Simulation summary

HSE06 hybrid DFT gives orthorhombic ordered MgSe₀.₈S₀.₂ in #71 a calculated electronic band gap of 2.69 eV. HSE06 hybrid DFT predicts that tetragonal TaTiSrKO₆ in #99 has a calculated minimum vertical gap between the valence and conduction bands of 3.52 eV and a calculated band gap in the presence of spin-orbit coupling of 3.00 eV. GW (G₀W₀@r2SCAN) predicts that triclinic PdSe₂Br₆ in #2 (external pressure of 2 GPa) has a calculated electronic band gap of 1.91 eV. r2SCAN meta-GGA predicts that rhombohedral GaCo₈Mn₄Si₃ in #166 has a compression modulus of 227 GPa. DFT (PBEsol) gives orthorhombic Ti₂ZrSi₆ in #21 a frequency of the lowest Γ-point optical mode (negative values denote imaginary frequencies) of 135.5 1/cm, an electron-phonon coupling strength λ of 0.368 and an electron mean free path λ (300 K) of 7.926 nm. HSE06 with r2SCAN's spin-orbit shift predicts that the SnS₂/ZrNCl vdW heterojunction has a calculated band gap of the bottom layer of 2.881 eV and a calculated band gap of the top layer of 2.457 eV. r2SCAN meta-GGA predicts that cubic Sn₁₂SrNa₁₀ in #217 has a m_e* of 0.50 mₑ. HSE06, as a correction to r2SCAN+rVV10 gives a (10-10)-oriented hexagonal CdSHCl surface in #186 a surface HSE06 ionisation potential (IP) of 6.72 eV and a depth of the HSE06 conduction band edge below the vacuum level at the most stable surface of 3.05 eV. r2SCAN+rVV10 predicts that triclinic C₁₃H₁₁BrN₂O in #2 has a compression modulus of 12 GPa. r2SCAN meta-GGA gives Mg4SnSi in P4/mmm a number of 5s electrons per tin atom in filled states of 1.7, a VBM-referenced center of mass of the occupied Sn 5s partial DOS of -7.76 eV, a number of 5p electrons per tin atom in filled states of 4.7, a VBM-referenced center of mass of the occupied Sn 5p partial DOS of -2.30 eV, a number of 3p electrons per silicon atom in filled states of 4.6 and a VBM-referenced center of mass of the occupied Si 3p partial DOS of -2.47 eV. HSE06+D3 gives InSeBr in R3m a calculated electronic band gap of 2.30 eV. HSE06 + SOC gives n-type carriers in orthorhombic Y₃Ba₂Si₂O₈F₅ in #32 a maximum PF/τ at 300 K of 3.0 ×10¹⁰ W/(m K² s), a maximum PF/τ at 600 K of 8.1 ×10¹⁰ W/(m K² s) and a maximum PF/τ at 900 K of 13 ×10¹⁰ W/(m K² s). r2SCAN meta-GGA predicts that orthorhombic Ga₂AgLa in #63 has an unscreened Drude plasma energy of 3.29 eV, a minimum principal-axis bare plasma energy ħω_p,min of 2.72 eV, a lowest plasmon energy of 12.45 eV, a solar absorptance of an opaque sample of 42 %, a luminous transmittance T_lum for a 10 nm thin film of 19 % and a width of the hyperbolic region of 0.00 eV. r2SCAN+rVV10, with independent particles predicts that monoclinic Bi₅Sn₂Ba₄ in #10 has an Im(ñ) of the film at 193 nm of 1.76, an index of refraction of the film at 193 nm of 1.05 and a film thickness required to reach an optical density of 3 at 193 nm of 64 nm. r2SCAN+rVV10 gives triclinic AlHg₂TlCl₄ in #1 a number of 3p electrons per chlorine atom in filled states of 5.5 and a VBM-referenced center of mass of the occupied Cl 3p partial DOS of -4.00 eV. r2SCAN meta-GGA gives orthorhombic BaGe₆N₈ in #44 a refractive index for light polarized along the a axis of 2.234, a n (E ∥ b) of 2.299 and a n (E ∥ c) of 2.258. HSE06 hybrid DFT predicts that monoclinic Na₂AgC₂O₆ in #14 has a calculated electronic band gap of 1.92 eV. r2SCAN meta-GGA predicts that rhombohedral Al₂Bi₂BaO₇ in #155 ((0001) in-plane biaxial strain of +1.5%) has a calculated electronic band gap of 3.89 eV. a hydrogen-like model (on r2SCAN's band mass) gives a Be_Al center in cubic ordered Ga₀.₂₅Al₀.₇₅P in #215 (remark: a hydrogen-like estimate) a deepest defect energy level (above the VBM or below the CBM, whichever is closer) of 0.12 eV and an ionisation energy of the Be acceptor (E_A − E_VBM) of 0.12 eV. r2SCAN meta-GGA predicts that tetragonal CuCaN in #131 has an electron density-of-states effective mass of 0.32 mₑ, an effective conduction band density of states (300 K) of 4.6e+18 cm⁻³, an energy separation between the two lowest conduction bands of 0.00 eV, a hole effective mass m_h* of 1.5 mₑ, a hole DOS effective mass of 7.4 mₑ and an effective density of states in the valence band at 300 K of 5.1e+20 cm⁻³. r2SCAN meta-GGA predicts that NaBa2Cu3S5 in C2/m has an electron effective mass m_e* along the b direction of 0.20 mₑ and an electron effective mass along a direction 6° from [101] of 13 mₑ. r2SCAN meta-GGA predicts that tetragonal Zn₄Au₂Rh in #139 has a width of the hyperbolic region of 0.00 eV and a mean imaginary dielectric constant ε₂ due to interband transitions at wavelengths of 800 to 2500 nm of 30. HSE06 + SOC gives n-type carriers in monoclinic Sn₉TiO₂₀ in #12 a Seebeck coefficient (1e+18 cm⁻³ doping, 900 K) of -471 uV/K, a Seebeck coefficient (1e+19 cm⁻³ doping, 900 K) of -277 uV/K and a Seebeck coefficient (1e+20 cm⁻³ doping, 900 K) of -114 uV/K. r2SCAN+rVV10 predicts that rhombohedral HfBa₄S₆ in #167 (evaluated at temperature T = 600 K) has a frequency at which the normalised accumulated lattice thermal conductivity reaches 50% of 33 1/cm and a frequency at which the normalised accumulated lattice thermal conductivity reaches 90% of 96 1/cm. SOGGA11 gives TiNb6In in Pm-3 a frequency of the lowest Γ-point optical mode (negative values denote imaginary frequencies) of 77.49 1/cm. Measurements on InCuSe2 (I-42d) find a surface ionisation energy of 5.65 eV (single crystal, (011) face, photoelectron spectroscopy). r2SCAN meta-GGA predicts that a (110)-oriented chalcopyrite InCuSe₂ surface in #122 has a surface ionization energy of 5.11 eV. r2SCAN meta-GGA predicts that CeIrSn in P-62m has a number of 5d electrons per cerium atom in filled states of 2.4, an occupied Ce 5d band center relative to the Fermi level of -2.70 eV, a number of 4f electrons per cerium atom in filled states of 1.1, an occupied Ce 4f band center relative to the Fermi level of -0.79 eV, a number of 5d electrons per iridium atom in filled states of 8.0 and an occupied Ir 5d band center relative to the Fermi level of -2.68 eV. r2SCAN meta-GGA gives orthorhombic InBiO₃ in #33 a largest electro-optic tensor element r_ij of 9.72 pm/V, a max. electro-optic FOM (n³r) of 115 pm/V and a largest n³r divided by the dielectric constant along the field of 6.35 pm/V. DD-r2SCANH with spin-orbit coupling predicts that LaYSiO4(CN2) in P21/c has a calculated electronic band gap of 6.36 eV. r2SCAN meta-GGA predicts that a (010)-oriented orthorhombic Ti₃SrBa₂O₉ surface in #35 (half a plane of O termination above BaTiO, 2 O and SrTiO, from the bulk band edges) has a conduction band minimum below the vacuum level of 3.66 eV. HSE06 + SOC gives electrons in BaYAuSe3 in Cmcm a Seebeck coefficient (1e+18 cm⁻³ doping, 600 K) of -584 uV/K, a Seebeck coefficient (1e+19 cm⁻³ doping, 600 K) of -387 uV/K, a Seebeck coefficient (1e+20 cm⁻³ doping, 600 K) of -200 uV/K and a Seebeck coefficient (1e+21 cm⁻³ doping, 600 K) of -63 uV/K. r2SCAN meta-GGA predicts that Y4PtAg3 in P4/mmm has a width of the hyperbolic region of 0.00 eV and a mean imaginary dielectric constant ε₂ due to interband transitions at wavelengths of 800 to 2500 nm of 25.